Q: What does r²SCAN give for orthorhombic Nb2Ga3 [Fdd2, No. 43]?
A: The niobium 4d occupation number per atom is 4.4, the mean energy of the filled niobium 4d states measured from the Fermi level is -2.54 eV, the gallium 4s occupation number per atom is 0.9, the mean energy of the filled gallium 4s states measured from the Fermi level is -7.54 eV, the gallium 4p occupation number per atom is 2.1 and the mean energy of the filled gallium 4p states measured from the Fermi level is -4.13 eV.

When CoC4N6 (Pnnm) is measured, the ordered moment is 2.67 μB (for Co, neutron powder diffraction).
Task: estimate the r²SCAN result for alpha-Co(dca)2.
Answer: Co local moment 2.56 μ_B